When Ga3AlPSb3 (Cm) (+1% biaxial strain in the (010) plane) is calculated with GGA-PBEsol (remark: without LO-TO splitting), the highest optical phonon frequency at Γ is 374 1/cm.
When Be3F9KZn (P-6c2) is calculated with r²SCAN (remark: without LO-TO splitting), the highest optical phonon frequency at Γ is 993 1/cm.
When ordered PbZr0.5Ti0.5O3 (I4mm) is calculated with r²SCAN (remark: has imaginary modes; without LO-TO splitting), the highest optical phonon frequency at Γ is 809 1/cm.
When K2Ni(CO3)2·4H2O (P21/c) is calculated with r²SCAN+U+rVV10 (remark: without LO-TO splitting), the highest optical phonon frequency at Γ is 3423 1/cm.
When ordered Sn0.5Si0.5P (I-42d) is calculated with vdW-DF (remark: without LO-TO splitting), the highest optical phonon frequency at Γ is 449 1/cm.
We ran r²SCAN on TaTi5 (P-62m) (remark: without LO-TO splitting) and found that its highest optical phonon frequency at Γ is 281 1/cm.
We ran GGA-PBEsol on YInSc2Ga2N6 (Cm) (remark: without LO-TO splitting) and found that its highest optical phonon frequency at Γ is 701 1/cm.
When F6SrZn2 (P-31m) (+2% uniaxial strain along [1-100], other dimensions held) is calculated with r²SCAN (remark: without LO-TO splitting), the highest optical phonon frequency at Γ is 439 1/cm.
When Pb2Zn3S2Se3 (R3m) is calculated with PET-OMAD-S (machine-learned potential) (remark: without LO-TO splitting), the highest optical phonon frequency at Γ is 280 1/cm.
When Ba2HoNbO6 (Fm-3m) is calculated with r²SCAN (remark: has imaginary modes; without LO-TO splitting), the highest optical phonon frequency at Γ is 812 1/cm.
We ran GGA-PBEsol on Cd2PbSe3 (P3m1) (remark: without LO-TO splitting) and found that its highest optical phonon frequency at Γ is 191 1/cm.
When Hf2CN (R-3m) is calculated with r²SCAN (remark: without LO-TO splitting), the highest optical phonon frequency at Γ is 660 1/cm.
When MoO3 (Pmc21) is calculated with r²SCAN (remark: without LO-TO splitting), the highest optical phonon frequency at Γ is 1025 1/cm. Measurements on MoO3 (orthorhombic alpha, Pnma) find a highest zone-centre phonon of 996 cm⁻¹ (300 K, micro-Raman).
We ran LDA on Pb5S4Se (R-3m) (remark: without LO-TO splitting) and found that its highest optical phonon frequency at Γ is 235 1/cm.
We ran r²SCAN+U on TmCrO4 (I4122) (remark: without LO-TO splitting) and found that its highest optical phonon frequency at Γ is 908 1/cm.
We ran r²SCAN on YAgSSe (R-3m) (remark: without LO-TO splitting) and found that its highest optical phonon frequency at Γ is 297 1/cm.
We ran r²SCAN+U on Co2(OH)3Br (C2/m) (remark: without LO-TO splitting) and found that its highest optical phonon frequency at Γ is 3698 1/cm.
When AsGaO3 (Pcca) is calculated with r²SCAN (remark: has imaginary modes; without LO-TO splitting), the highest optical phonon frequency at Γ is 848 1/cm.
We ran r²SCAN on copper(II) niobate (C2/m) (remark: has imaginary modes; without LO-TO splitting) and found that its highest optical phonon frequency at Γ is 867 1/cm.
When copper(II) fluorosulfate (P-1) is calculated with r²SCAN+rVV10 (remark: without LO-TO splitting), the highest optical phonon frequency at Γ is 1288 1/cm.
We ran r²SCAN+U on InMoO4 (P21/c) (remark: without LO-TO splitting) and found that its highest optical phonon frequency at Γ is 794 1/cm.
We ran r²SCAN on BaF4ORu (Pbcm) (remark: without LO-TO splitting) and found that its highest optical phonon frequency at Γ is 742 1/cm.
When CoInNiSc (F-43m) is calculated with GAM (remark: without LO-TO splitting), the highest optical phonon frequency at Γ is 264 1/cm.
When Cd5Sn3Se8 (R-3m) (+3% biaxial strain in the (0001) plane, other dimensions held) is calculated with PET-OMat-S (machine-learned potential) (remark: without LO-TO splitting), the highest optical phonon frequency at Γ is 130 1/cm.
We ran r²SCAN+rVV10 on HfNa8Sb4 (Fd-3m) (remark: without LO-TO splitting) and found that its highest optical phonon frequency at Γ is 214 1/cm.
When barium ferroniobate (P63/mmc) is calculated with r²SCAN+U (remark: without LO-TO splitting), the highest optical phonon frequency at Γ is 808 1/cm.
When Ba4AuZn (P4/mmm) is calculated with GGA-PBEsol (remark: without LO-TO splitting), the highest optical phonon frequency at Γ is 110 1/cm.
When F3ISn2 (C2221) is calculated with r²SCAN (remark: without LO-TO splitting), the highest optical phonon frequency at Γ is 389 1/cm.
When NiGa (Cmcm) is calculated with GGA-PBEsol (remark: without LO-TO splitting), the highest optical phonon frequency at Γ is 276 1/cm.
We ran PET-OMAD-S+D3(BJ) (machine-learned potential) on La3S6Sc (P3m1) (remark: without LO-TO splitting) and found that its highest optical phonon frequency at Γ is 335 1/cm.
When rubidium cadmium trichloride (P63/mmc) is calculated with GGA-PBEsol (remark: without LO-TO splitting), the highest optical phonon frequency at Γ is 257 1/cm.
When Pt3Al (Fm-3m) is calculated with EAM (force field) (remark: without LO-TO splitting), the highest optical phonon frequency at Γ is 221 1/cm.